First-principles data

CuAl2-type Ta2Ni (space group I4/mcm) by SevenNet-l3i5 (machine-learned potential) -> V/N 15.7 Å3/atom; vs experiment: volume = 15.69 Å³/atom (diffraction)
PdGeS (space group Pca21) by HSE06 -> calculated minimum direct band gap 0.991 eV, median photon energy hν for optical transitions 3.040 eV